{"compound": "C15 Cr2Ta", "method": "PBEsol+SOC", "electron-phonon resistivity at 300 K [μΩ-cm]": 52.0}
{"compound": "alpha-Ti", "system": "+2% uniaxial strain along [0001], other dimensions held", "method": "DFT-r2SCAN", "electron-phonon resistivity at 300 K [μΩ-cm]": 45.9, "observed": "unstrained Ti (P63/mmc): resistivity 42 μΩ cm (293 K, handbook value)"}
{"compound": "orthorhombic Al2IrRu2Ti", "space_group": "Cmmm", "method": "DFT-PBEsol", "electron-phonon resistivity at 300 K [μΩ-cm]": 9.6}
{"compound": "Sc6Al2CN", "space_group": "Fm-3m", "system": "-1.2% uniaxial strain along [111]", "method": "DFT-r2SCAN", "electron-phonon resistivity at 300 K [μΩ-cm]": 21.6}
{"compound": "orthorhombic AuSrZn", "space_group": "Imma", "method": "DFT-PBEsol", "electron-phonon resistivity at 300 K [μΩ-cm]": 26.8}
{"compound": "hexagonal MgPdSm", "space_group": "P-62m", "method": "DFT-r2SCAN", "electron-phonon resistivity at 300 K [μΩ-cm]": 62.0}
{"compound": "hexagonal RhSnTb", "space_group": "P-62m", "method": "DFT-r2SCAN", "electron-phonon resistivity at 300 K [μΩ-cm]": 68.0}
{"compound": "CrB-type BV", "method": "DFT-PBEsol", "electron-phonon resistivity at 300 K [μΩ-cm]": 9.0, "observed": "resistivity 35 μΩ cm (CrB type)"}
{"compound": "hexagonal Ir6WZr", "space_group": "P-6m2", "system": "on the lattice of TaWIr6", "method": "DFT-PBEsol", "electron-phonon resistivity at 300 K [μΩ-cm]": 9.8}
{"compound": "SrPdCu4", "space_group": "P-6m2", "method": "DFT-PBEsol", "electron-phonon resistivity at 300 K [μΩ-cm]": 8.0}
{"compound": "WCoP", "space_group": "P-62m", "method": "DFT-PBEsol", "electron-phonon resistivity at 300 K [μΩ-cm]": 58.7}
{"compound": "tetragonal Cu2InLu2", "space_group": "P4/mbm", "method": "DFT-r2SCAN", "electron-phonon resistivity at 300 K [μΩ-cm]": 29.0}
{"compound": "Ir2ZnB2", "space_group": "I4/mmm", "method": "DFT-r2SCAN", "electron-phonon resistivity at 300 K [μΩ-cm]": 11.0}
{"compound": "orthorhombic CFe2", "space_group": "Pnnm", "method": "DFT-PBEsol", "electron-phonon resistivity at 300 K [μΩ-cm]": 22.0}
{"compound": "tetragonal Au4Pd2Sr", "space_group": "I4/mmm", "method": "DFT-PBEsol", "electron-phonon resistivity at 300 K [μΩ-cm]": 11.9}